First-principles data

Task: estimate the r2SCAN result for triclinic MoLi₄O₅ [#2].
Answer: V/N 9 Å3/atom
In the lab, it shows a volume of 8.91 Å³/atom (diffraction).

Task: estimate the PET-OMat-S (machine-learned potential) result for cubic neptunium phosphide [#221].
Answer: bulk modulus B0 91 GPa

Q: What does PBEsol give for orthorhombic NiPtB₂ [#31]?
A: The enthalpy of formation is -0.1 eV/atom.

Task: estimate the r2SCAN result for hexagonal AgCuNb [#187].
Answer: calculated density 9.53 g/cc, energy relative to the most stable decomposition products 186 meV/atom, cohesive energy Ec 4.21 eV/atom and electronic density of states at the Fermi level N(EF) 0.26 per eV per atom